Compound	Symmetry	Functional	Result	observed
hexagonal close-packed lutecium (Lu)	-	PBEsol	wavenumber of the lowest-lying optical phonon at the Brillouin zone centre (negative if imaginary) 73.09 cm^-1; isotropically averaged linear thermal expansion coefficient (TEC) at 300 K 8.667 ppm/°C; basal-plane linear expansion coefficient α⊥ at 300 K 5.660 ppm/°C; linear thermal expansion coefficient parallel to the c axis at 300 K 14.68 ppm/°C; thermodynamic Grüneisen parameter γth at 300 K 0.854; constant-pressure heat capacity at 300 K 25.85 J/(mol K)	linear thermal expansion coefficient = 9.9 10⁻⁶/K (polycrystal, 295 K, CRC Handbook value), linear thermal expansion coefficient = 4.8 10⁻⁶/K (A3 (hP2), single crystal, in the basal plane, 297 K), linear thermal expansion coefficient = 20 10⁻⁶/K (A3 (hP2), single crystal, along c, 297 K), Grüneisen parameter = 1.15 (hcp), heat capacity = 6.46 cal/(mol K) (hcp)
Cs2Nb3Tc3S6	Pm, monoclinic	PBEsol, quasi-harmonic to first order, at constant pressure	constant-pressure heat capacity at 300 K calculated with PBEsol 323 J/(mol K)	-
SrPd2P2	Fmmm, orthorhombic	PBEsol	isotropically averaged linear thermal expansion coefficient (TEC) at 300 K 15.21 ppm/°C; thermodynamic Grüneisen parameter γth at 300 K 2.361; constant-pressure heat capacity at 300 K 121.65 J/(mol K); entropy (298.15 K) 171.75 J/(mol K)	-
D022 NbPd3	I4/mmm, tetragonal	PBEsol	wavenumber of the lowest-lying optical phonon at the Brillouin zone centre (negative if imaginary) 154.9 cm^-1; isotropically averaged linear thermal expansion coefficient (TEC) at 300 K 8.894 ppm/°C; basal-plane linear expansion coefficient α⊥ at 300 K 7.476 ppm/°C; linear thermal expansion coefficient parallel to the c axis at 300 K 11.73 ppm/°C; thermodynamic Grüneisen parameter γth at 300 K 2.286; constant-pressure heat capacity at 300 K 98.12 J/(mol K)	-
LaRhO3	Pnma	a learned potential, harmonic, at constant volume, on a structure that the potential relaxed and DFT didn't	harmonic heat capacity at 298 K by a learned potential 97.5 J/(mol K)	-
NbNi5Ga4	P63/mmc, hexagonal	a learned potential, quasi-harmonic to first order, at constant pressure, on a structure that the potential relaxed and DFT didn't	constant-pressure heat capacity at 300 K from a machine-learning potential 242 J/(mol K)	-
Sr2Sc2(B2O5)(BO3)2	P-1, triclinic	r2SCAN, harmonic, at constant volume	r2SCAN harmonic phonon heat capacity at 298 K 308 J/(mol K)	-
CdAu3	Pm-3m, cubic	PET-OMAD-S (machine-learned potential)	wavenumber of the lowest-lying optical phonon at the Brillouin zone centre (negative if imaginary) 71.08 cm^-1; isotropically averaged linear thermal expansion coefficient (TEC) at 300 K 17.11 ppm/°C; thermodynamic Grüneisen parameter γth at 300 K 2.887; constant-pressure heat capacity at 300 K 102.44 J/(mol K); entropy (298.15 K) 196.04 J/(mol K)	-
CsLiBr2	P4/nmm, tetragonal	a learned potential, harmonic, at constant volume, on a structure that the potential relaxed and DFT didn't	harmonic heat capacity at 298 K by a learned potential 95.6 J/(mol K)	-
YRhB4	Cmmm, orthorhombic	PBEsol, harmonic, at constant volume	PBEsol harmonic phonon heat capacity CV at 298 K 100.8 J/(mol K)	-
BrF5 (bromine(V) fluoride)	I4, tetragonal	r2SCAN+rVV10, harmonic, at constant volume	r2SCAN harmonic phonon heat capacity at 298 K 119.4 J/(mol K)	-
CdTe (cadmium(II) telluride)	Cmc21, orthorhombic	PBEsol	isotropically averaged linear thermal expansion coefficient (TEC) at 300 K 4.042 ppm/°C; thermodynamic Grüneisen parameter γth at 300 K 0.425; constant-pressure heat capacity at 300 K 48.78 J/(mol K); entropy (298.15 K) 95.78 J/(mol K)	CdTe (F-43m): standard entropy = 100 J/(mol K) (single crystal, 298 K); CdTe (cubic, F-43m): linear thermal expansion coefficient = 5 10⁻⁶/K, heat capacity = 49.2 J/(mol K) (300 K); CdTe (zincblende, F-43m): Grüneisen parameter = -0.85 (low-temperature limit, from thermal expansion)